Simulation summary

Ba₂Sc₂P₂C (I4/mmm) / r2SCAN / V/N: 24.0 A^3/atom
3R-AgAlO₂, +0.75% axial strain in the [112̄0] direction / SevenNet-l3i5 (machine-learned potential) / V/N: 11.5 A^3/atom; vs expt.: unstrained AgAlO2 (P63/mmc): volume 11.09 Å³/atom (diffraction)
InSbS3 (C2/m) / r²SCAN+D3(BJ) / V/N: 24.3 A^3/atom
Ag₂B₂Te₂SSe (C2) / PET-OMat-S (machine-learned potential) / V/N: 21.0 A^3/atom
Ra2Cu2US5 (C2/m) / r2SCAN / V/N: 24.5 A^3/atom
CaCoSi₄O₁₀ (P4/ncc) / r²SCAN+U / V/N: 12.9 A^3/atom
RuPd₄Al₄Sn₂ (P3̄m1) / r2SCAN / V/N: 16.2 A^3/atom
CoPd₅ (R32) / MEAM (force field) / V/N: 14.0 A^3/atom
Pb2SeS (R-3m), 1 + 1 superlattice / SevenNet-0 (machine-learned potential) / V/N: 28.6 A^3/atom
NbGaAl₂ (I4̄m2) / r2SCAN / V/N: 15.6 A^3/atom
TaNb₂B₄ (Immm) / PBEsol / V/N: 10.3 A^3/atom
W₂V₃C₅ (P6̄m2) / r²SCAN+rVV10 / V/N: 9.7 A^3/atom